How well do first-principles methods describe rutile RhO2?

Lattice constant c: experiment: 3.088 Å (powder) | calculated: GGA-PBE 3.11 Å; GGA-PBEsol 3.079 Å; r²SCAN 3.092 Å
Lattice constant a: experiment: 4.486 Å (powder) | calculated: GGA-PBE 4.528 Å; GGA-PBEsol 4.465 Å; r²SCAN 4.488 Å
Density: experiment: 7.2 g/cm³ (tetragonal, 298 K); 7.19 g/cm³ | calculated: r²SCAN 7.18 g/cm³; GGA-PBE 7.026 g/cm³; GGA-PBEsol 7.298 g/cm³
Entropy at 300 K: experiment: 45.12 J/(mol K) (standard entropy, 298.15 K, second-law value from solid-state emf at 850-1050 K) | calculated: GGA-PBEsol 46.29 J/(K mol RhO2)
Formation energy: experiment: -245 kJ/mol, or -0.846 eV per atom (formation enthalpy, extrapolated from measurements at 850 to 1,050 K, at 298 K, from a solid-state electrochemical cell's emf); -244.9 kJ/mol, or -0.8462 eV/atom (formation enthalpy, powder, 298.15 K, solid-state EMF cell) | calculated: SevenNet-l3i5 (machine-learned potential) -0.759 eV/atom; vdW-DF-C09 -1.05 eV/atom; r²SCAN -0.956 eV/atom; GGA-PBE -0.759 eV/atom; optB88-vdW -1.085 eV/atom; GGA-PBEsol -0.895 eV/atom; BLYP -0.924 eV/atom; RPBE -0.702 eV/atom; MACE-MPA-0 (machine-learned potential) -0.936 eV/atom; DFT-LDA -1.171 eV/atom